Simulation summary

[r2SCAN+rVV10] BeCN2 (Cm): C46 = -67.0 GPa
[AM05] PbMgS2 (P3m1), at 2 gigapascals: volume per atom = 27.5 Å^3/atom
[Stillinger-Weber (force field)] zinc-blende CdSe (F-43m), under biaxial strain of -1.2% in the (110) plane: volume per atom = 27.2 Å^3/atom [measured: unstrained CdSe (P63mc): volume 28.05 Å³/atom (diffraction)]
[SevenNet-0 (machine-learned potential)] Ga2AlB2As5 (R3m), R3m order with 30% unlike pairs: polycrystalline shear wave velocity = 2.575 km s⁻¹, Debye temperature from elastic constants = 320.0 K
[r2SCAN+rVV10] C8H16HgMnN12S8 (I-4): effective density of states in the valence band at room temperature = 5.2e+20 cm⁻³, energy separation to the next valence band of the same spin = 0.28 eV, energy distance to the opposite-spin VBM = 0.45 eV
[DFT-PBEsol] Ti2MoBi (P4/mmm), neutral Mo-on-Ti antisite defect, supercell of 32 atoms: average DOS within approximately ±0.4 eV of the Fermi level = 0.790 states/eV per atom
[DFT-r2SCAN] Hf5MnZn4 (P4/mmm): plasma frequency ω_p = 2.52 eV, root-mean-square Fermi velocity = 3.72 ×10⁵ m/s, ρλ = 30.5 ×10⁻¹⁶ Ω m², smallest intraband plasma frequency = 1.28 eV, largest intraband plasma frequency = 2.96 eV, resistivity–mean free path product along the best axis = 22.6 ×10⁻¹⁶ Ω m²
[r2SCAN+rVV10] BaAgSe2 (P4/mmm): interband contribution to ε_2 at 3 eV = 1.5, interband contribution to ε_2 at 5 eV = 4.4
[r2SCAN+U shifted to the HSE06 gap] Li2MnHfO4 (I-4m2): direct optical absorption onset E_onset at 1 μm⁻¹ = 4.35 eV, calculated absorption onset relative to the band gap = 0.90 eV, direct optical absorption onset E_onset at 10 μm⁻¹ = 4.78 eV, direct optical absorption coefficient α at λ = 589 nm = 0.00 per μm, theoretical maximum power conversion efficiency of a 0.5 μm thick solar cell from direct absorption = 0.0 %
[r2SCAN+rVV10] Bi8Se3 (R-3m), (0001) surface plane, outermost layer Se, subsurface Bi: vacuum work function = 5.07 eV
[SCAN] TbB2 (P6/mmm): ΔH_f = -0.58 eV/atom
[DFT-HSE06] AsOF3 (P1): electronic part of the relative permittivity (ε_el) = 2.25, refractive index = 1.50, n_max − n_min = 0.129, reflectance R (hν < E_g) = 0.040, clamped-ion polarisability = 4.46 Å³ per formula unit
[r2SCAN and r2SCAN+rVV10] SrLa2Te4 (I-42d) (remark: signs depend on the cell's orientation): electrooptic constant r41 = -1.10 pm/V, electrooptic constant r63 = -0.49 pm/V
[DFT-r2SCAN] K3YAs2O6 (P-3m1): As 4p electron count per atom (filled states) = 1.8, occupied As 4p band center relative to the valence band maximum = -3.71 eV, O 2p electron count per atom (filled states) = 5.0, occupied O 2p band center relative to the valence band maximum = -2.60 eV
[MACE-MPA-0 (machine-learned potential)] Zr3Fe2Cu (P4/mmm): ΔH_f = -0.17 eV/atom
[DFT-r2SCAN] Hf2FeSi2 (C2/m): largest atom-resolved magnetic moment = 1.52 μ_B, saturation magnetization = 0.00 T, abs(P(E_F)) = 0.00 %, energy gain of the FM state over the most stable alternative spin configuration = -67 meV per magnetic atom
[DFT-r2SCAN] ZrPtAl (Pnma): density of states at the Fermi level with spin-orbit coupling = 0.51 per eV per atom, binding energy per atom relative to free atoms (SOC included) = 5.91 eV/atom
[DFT-r2SCAN] Y3GaS6 (Cmc21): volume per atom = 22.9 Å^3/atom
[DFT-r2SCAN] ordered Sr0.5Ca0.5Al2 (F-43m) (remark: metallic, and in good metals electrons carry most of the heat): bulk modulus divided by modulus of rigidity = 1.33, compressional wave velocity = 6.18 km s⁻¹, v_t = 3.79 km s⁻¹, average elastic wave velocity v_m = 4.18 km s⁻¹, Debye characteristic temperature = 442 K, glass limit of κ_lat = 0.96 W/(m K)
[r2SCAN+rVV10 with HSE06 band edges] InSbS (C2/m), Br substitutional on S (remark: further charges may be stable): transition level ε(+1/−1) measured from the VBM = 1.05 eV, transition level ε(+1/−1) measured down from the CBM = 0.36 eV
[HSE06 + spin-orbit coupling] SiO2 (Fd-3m), mobile electrons: Seebeck coefficient S at room temperature and doping concentration 1e+18 cm⁻³ = -428 μV/K, Seebeck coefficient S at room temperature and doping concentration 1e+19 cm⁻³ = -236 μV/K, Seebeck coefficient S at room temperature and doping concentration 1e+20 cm⁻³ = -81 μV/K
[mBJ] HfSiC2 (P3m1), -1% uniaxial deformation along [0001]: calculated energy band gap = 2.09 eV
[DFT-r2SCAN] BaZr4(AsO4)6 (R-3): average electron effective mass = 3.20 m₀
[DFT-r2SCAN] CsGdO2 (P63/mmc), 155Gd Mössbauer parameters: Gd IS (vs. SmPd3 source) = 0.52 mm/s, Gd Mössbauer quadrupole coupling constant e²qQ = 9.31 mm/s, electric field gradient (EFG) V_zz at gadolinium nuclei = 21.1 ×10²¹ V/m², Gd quadrupolar asymmetry parameter η_Q = 0.00
[DFT-r2SCAN] Y2Pt9Zn (P4/mmm): modulus of rigidity (G) = 71.0 GPa, tensile modulus = 190 GPa, Poisson's ratio ν = 0.34, mass density = 16.9 g/cm³, inverse volume compressibility = 199 GPa, A_U = 0.34
[DFT-HSE06] MgPb2S2Se (I4/mmm), As substitutional on Se, site fraction 1/5: calculated electronic gap between occupied and empty levels = 0.000 eV
[r2SCAN+rVV10] La2SiO5(100) deposited on trigonal SiO2(01-11): shortest distance across the interface = 1.62 Å
[r2SCAN+U] MnSc6O12 (R-3): E above hull = 111 meV per atom, mass density = 4.12 g/cm³
[DFT-r2SCAN] SrRuO3 (R-3c): net magnetization = 0.40 Bohr magnetons per atom [measured: SrRuO3 (orthorhombic): saturation moment per atom 0.28 μB (low temperature)]
[r2SCAN+rVV10 with HSE06 band edges] Pa-3 SrN2O6(110) on I-42d AgGaTe2(110): hole barrier from SrN2O6 into AgGaTe2 = -3.85 eV, electron barrier from AgGaTe2 into SrN2O6 = 0.871 eV
[r2SCAN+D3(BJ)] AuSe2Br6 (P-1), at 2 gigapascals: average DOS within approximately ±0.2 eV of the Fermi level = 0.304 states/eV per atom
[r2SCAN+rVV10 with HSE06 band edges] InGa2As3 (Cc), Co substitutional on Ga, Wyckoff position 4a (0.5, 0.25, -0.0): acceptor ionization energy (0/−1) = 0.22 eV, transition level ε(0/−1) measured down from the CBM = 0.79 eV